Simulation summary

orthorhombic dimolybdenum carbide (Mo2C) | DFT-r2SCAN | vibrational entropy (50 K): 3.0 J/(mol K) | vibrational entropy (100 K): 16.5 J/(mol K) | vibrational entropy (200 K): 43.8 J/(mol K) | vibrational entropy (298 K): 65.1 J/(mol K) | vibrational entropy (600 K): 110.7 J/(mol K) | vibrational entropy (1000 K): 147.3 J/(mol K) [measured: standard entropy 65.8 J/(mol K) (orthorhombic, 298 K)]
CaLa2ZrSe6 (space group P21/c) | PET-MAD, harmonic, on a structure that the potential relaxed and DFT didn't | ratio of the lowest phonon gap's upper edge to its lower (1 if there is no gap) by a learned potential: 1 | zero-point energy by a learned potential: 24.0 meV per atom | vibrational entropy at 298 K by a learned potential: 399 J/(mol K)
Mo4Rh (space group No. 166) | PBEsol+DMFT | electronic heat capacity coefficient γ: 14.380 mJ/(mol K²)
CmIr3P (space group No. 107) | DFT-r2SCAN | energy above hull: 0.0 meV/atom | cohesive energy: 6.52 eV/atom | states at Fermi level: 0.56 per eV per atom | unenhanced Sommerfeld coefficient: 1.59 ×10⁻⁴ k_B/K per atom | density: 16.83 g/cm³ | net moment: 6.75 μB per formula unit
Cu12Sb4S13 (space group I-43m) | DFT-r2SCAN | energy above hull: 12 meV/atom | cohesive energy: 3.60 eV/atom | states at Fermi level: 0.60 per eV per atom | unenhanced Sommerfeld coefficient: 41.2 mJ/(mol K²) | density: 5.06 g/cm³ | formation energy with spin-orbit coupling: -0.308 eV/atom [measured: density 4.97 g/cm³ (tetrahedrite, natural mineral), formation enthalpy -929.8 kJ/mol (powder, 298 K, EMF with a Cu+ solid electrolyte)]
BaRh2Zn3 (space group No. 191) | a learned potential, harmonic, on a structure that the potential relaxed and DFT didn't | ratio of the lowest phonon gap's upper edge to its lower (1 if there is no gap) by a learned potential: 1 | zero-point energy by a learned potential: 24.4 meV per atom | vibrational entropy at 298 K by a learned potential: 237.0 J/(mol K)
Nb2Ni2Sn (space group No. 136) | DFT-r2SCAN | energy above hull: 17 meV/atom | cohesive energy: 5.34 eV/atom | states at Fermi level: 0.76 per eV per atom | unenhanced Sommerfeld coefficient: 8.95 mJ/(mol K²) | density: 9.15 g/cm³ | formation energy with spin-orbit coupling: -0.255 eV/atom
CrRhPt (space group No. 12) | DFT-r2SCAN | energy above hull: 33 meV/atom | cohesive energy: 5.15 eV/atom | states at Fermi level: 0.64 per eV per atom | unenhanced Sommerfeld coefficient: 4.56 mJ/(mol K²) | density: 13.87 g/cm³ | formation energy with spin-orbit coupling: -0.278 eV/atom
GeMoO2 (space group No. 13) | r2SCAN+U | energy above hull: 210 meV/atom | states at Fermi level: 0.14 per eV per atom | unenhanced Sommerfeld coefficient: 1.32 mJ/(mol K²) | density: 6.15 g/cm³
RuCoNiAl, (100)-oriented film, about 7 Å thick | PBEsol+DMFT | electronic heat capacity coefficient γ: 37.292 mJ/(mol K²)
CaMg5Sb4 (space group No. 164) | DFT-r2SCAN | lowest optical phonon at the zone centre (negative if imaginary): 44.41 cm⁻¹ | mean linear thermal expansion coefficient at 300 K: 16.68 10⁻⁶/K | mean Grüneisen parameter at 300 K: 1.564 | heat capacity at constant pressure at 300 K: 241.6 J/(mol K) | entropy at 298.15 K: 367.4 J/(mol K)
CeNi4Cd (space group No. 216) | DFT-r2SCAN | energy above hull: 0.0 meV/atom | cohesive energy: 4.25 eV/atom | states at Fermi level: 0.36 per eV per atom | unenhanced Sommerfeld coefficient: 5.16 mJ/(mol K²) | density: 9.41 g/cm³
(11-20) MgLaNi2P2 surface (space group No. 164), 4.0 Å film | PBEsol+DMFT | electronic heat capacity coefficient γ: 6.558 mJ/(mol K²)
Fe (iron) (space group No. 225), at 7.5 GPa | DFT (LDA) (remark: doubtful) | mean linear thermal expansion coefficient at 300 K: 7.524 10⁻⁶/K | mean Grüneisen parameter at 300 K: 2.066 | heat capacity at constant pressure at 300 K: 23.78 J/(mol K) | entropy at 298.15 K: 24.69 J/(mol K) [measured: Fe (Im-3m) at ambient pressure: linear thermal expansion coefficient 11.76 10⁻⁶/K (298 K), heat capacity 25.1 J/(mol K) (298.15 K, evaluated compilation); Fe (bcc, Im-3m) at ambient pressure: Grüneisen parameter 1.6; Fe (α, Im-3m) at ambient pressure: standard entropy 27.28 J/(mol K) (298 K)]
La7Bi (space group No. 225) | DFT-r2SCAN | energy above hull: 66 meV/atom | cohesive energy: 4.00 eV/atom | states at Fermi level: 0.98 per eV per atom | unenhanced Sommerfeld coefficient: 18.56 mJ/(mol K²) | density: 7.18 g/cm³ | formation energy with spin-orbit coupling: -0.265 eV/atom
HfSi (hafnium monosilicide) (space group No. 63) | DFT-r2SCAN | lowest optical phonon at the zone centre (negative if imaginary): 117.8 cm⁻¹ | mean linear thermal expansion coefficient at 300 K: 7.347 10⁻⁶/K | mean Grüneisen parameter at 300 K: 1.641 | heat capacity at constant pressure at 300 K: 44.76 J/(mol K) | entropy at 298.15 K: 54.04 J/(mol K)
Tl4Sc3US8 (space group R-3m) | DFT-r2SCAN | energy above hull: 26 meV/atom | cohesive energy: 4.62 eV/atom | states at Fermi level: 0.09 per eV per atom | unenhanced Sommerfeld coefficient: 3.5 mJ/(mol K²) | density: 6.16 g/cm³ | formation energy with spin-orbit coupling: -1.482 eV/atom
NiAlGe (space group No. 129) | PBEsol+DMFT | electronic heat capacity coefficient γ: 2.388 mJ/(mol K²)
Sc3ZrAl8 (space group No. 156) | DFT-r2SCAN | energy above hull: 10 meV/atom | cohesive energy: 4.42 eV/atom | states at Fermi level: 0.50 per eV per atom | unenhanced Sommerfeld coefficient: 14.3 mJ/(mol K²) | density: 3.43 g/cm³
Ti2CrNi (space group No. 225) | DFT-r2SCAN | energy above hull: 100 meV/atom | cohesive energy: 4.49 eV/atom | states at Fermi level: 0.51 per eV per atom | unenhanced Sommerfeld coefficient: 4.76 mJ/(mol K²) | density: 6.41 g/cm³
Ni6AlAs (space group No. 123) | PBEsol+DMFT | electronic heat capacity coefficient γ: 18.616 mJ/(mol K²)
Mg2Au5 (space group No. 15) | DFT-r2SCAN | energy above hull: 34 meV/atom | cohesive energy: 3.34 eV/atom | states at Fermi level: 0.26 per eV per atom | unenhanced Sommerfeld coefficient: 4.27 mJ/(mol K²) | density: 14.06 g/cm³ | formation energy with spin-orbit coupling: -0.409 eV/atom
copper-tantalum-zirconium glass (57 at.% Cu, 37 at.% Ta and 6 at.% Zr) | DFT-r2SCAN (remark: a learned potential made the glass; the alloy has partly unmixed) | vibrational entropy at 300 K: 4.45 k_B per atom | zero-point energy: 27.5 meV/atom
Ni2AuIn3 (space group Cmmm) | PBEsol+DMFT | electronic heat capacity coefficient γ: 8.424 mJ/(mol K²)